First-principles data

Task: estimate the r2SCAN+U result for Rb2KUF6 [P21/c].
Answer: volume 21.1 Å³/atom

Task: estimate the r²SCAN result for Al8Hf3Sc [R3m, no. 160].
Answer: shear modulus 101 GPa, Young's modulus E 237 GPa, Poisson's ratio σ 0.17, mass density 6.38 g cm⁻³, bulk modulus B 120 GPa and elastic anisotropy index Aᵁ 0.03

Q: What does SG4 give for MoTa3W2 [P4/mmm, no. 123]?
A: The volume is 16.5 Å³/atom.

Task: estimate the r2SCAN with spin–orbit coupling result for Co2CuNNi [P4/mmm, no. 123].
Answer: spin magnetization μ₀M 0.85 T

Task: estimate the r²SCAN result for IrNiRh [I4mm, no. 107].
Answer: ε2^inter(0.5 eV) 190, ε2^inter(0.75 eV) 108, ε2^inter(1 eV) 76, ε2^inter(1.25 eV) 53, ε2^inter(1.5 eV) 43 and ε2^inter(2 eV) 28

Task: estimate the r2SCAN+U result for Fe5Gd3O12 [Ia-3d, no. 230].
Answer: net magnetic moment μ 0.80 μ_B/atom
In experiments on it, the saturation moment per atom is 0.8 μB (garnet, 0 K).

Q: What does r²SCAN give for HfCrFe [Imma]?
A: The n(Hf 5d) per atom summed over filled states is 3.1, the centroid of the occupied Hf 5d PDOS (EF = 0) is -2.13 eV, the n(Cr 3d) per atom summed over filled states is 5.1, the centroid of the occupied Cr 3d PDOS (EF = 0) is -2.10 eV, the n(Fe 3d) per atom summed over filled states is 6.7 and the centroid of the occupied Fe 3d PDOS (EF = 0) is -2.58 eV.

Q: What does r2SCAN+U give for CrLiO6Si2 pyroxene [P2_1/c, no. 14]?
A: The net magnetic moment μ is 0.00 μ_B/atom.

Task: estimate the r²SCAN result for Na8P4Sn [Fd-3m, no. 227] (evaluated at temperature T = 300 K).
Answer: frequency at 50% cumulative lattice thermal conductivity for 100 nm grains 40 1/cm and frequency at 90% cumulative lattice thermal conductivity for 100 nm grains 143 1/cm

Task: estimate the r²SCAN result for AuBa6PtRh [P-31c, no. 163].
Answer: mean atoms-in-molecules (AIM) basin volume for Ba 42.3 Å^3, mean atoms-in-molecules (AIM) basin volume for Rh 44.1 Å^3, mean atoms-in-molecules (AIM) basin volume for Pt 44.7 Å^3 and mean atoms-in-molecules (AIM) basin volume for Au 53.3 Å^3

Q: What does rVV10 give for CO2 [Pnma] (remark: doubtful: two programs disagree under rVV10)?
A: The volume is 14.0 Å³/atom.
As measured, CO2 (Pa-3) has a volume of 14.82 Å³/atom (150 K, diffraction).

Task: estimate the r2SCAN+rVV10 result for Br6HoRbSr [P-31c, no. 163].
Answer: energy spacing of the two uppermost valence bands 0.00 eV